Simulation summary

Compound & Symmetry & Method & Volume after relaxation with a machine-learning interatomic potential instead of DFT [A^3/atom] & MLIP formation energy (MLIP-relaxed structure, no DFT relaxation) [eV atom⁻¹] & MLIP energy above competing phases (MLIP-relaxed structure, no DFT relaxation) [meV/atom] & measured \\
\hline
MgF2 & Fm-3m & a learned potential, on a structure that the potential relaxed and DFT didn't & 9.76 & -3.729 & 163 & MgF2 (P42/mnm): volume 10.73 Å³/atom (diffraction); MgF2 (rutile, P42/mnm): formation enthalpy -1124 kJ/mol, or -3.883 eV/atom \\
Al5NaP4Te2 & Amm2 & a learned potential, on a structure that the potential relaxed and DFT didn't & 23.27 & -0.752 & 38 & - \\
MgGa2As2 & R-3m & a learned potential, on a structure that the potential relaxed and DFT didn't & 21.03 & -0.425 & 82 & - \\